DFT results

ZrCl3 (space group P63/mcm) was studied in HSEsol, where its volume equals 29.6 Å³/atom. Measurements on ZrCl3 (C2/m) find a volume of 40.84 Å³/atom (diffraction). monoclinic KFe3C4O12 (space group C2, No. 5) was studied in r²SCAN+U, where its volume equals 10.8 Å³/atom. Sn3SiGe4 (space group Pmm2) (at 1.5 GPa) was studied in HSE06, where its volume equals 26.2 Å³/atom. YScAlN3 (space group Imm2) was studied in PET-OMAD-S+D3(BJ) (machine-learned potential), where its volume equals 11.1 Å³/atom. Within r²SCAN, PdCuAuIn (space group F-43m) is found to have a volume of 16.1 Å³/atom. Within r²SCAN, Pb5Cd2Se2Te5 (space group R3m) is found to have a volume of 31.3 Å³/atom. trigonal Al2PSb (space group P3m1, No. 156) (uniaxial strain ∥ [11-20]: -3%) was studied in r²SCAN, where its volume equals 24.3 Å³/atom. Within PET-OMAD-S+D3(BJ) (machine-learned potential), monoclinic BiAs7S12 (space group Pm, No. 6) (biaxially strained by +1.6% in the (010) plane) is found to have a volume of 20.1 Å³/atom. ScAg7 (space group Fm-3m) was studied in r²SCAN, where its volume equals 17.8 Å³/atom. Within r²SCAN, orthorhombic TcUC2 (space group Pnma, No. 62) is found to have a volume of 12.1 Å³/atom. Within PBEsol, tetragonal Al3PtLa (space group I4mm, No. 107) is found to have a volume of 20.0 Å³/atom. rhombohedral TaZr2UC4 (space group R3m, No. 160) was studied in r²SCAN, where its volume equals 13.1 Å³/atom.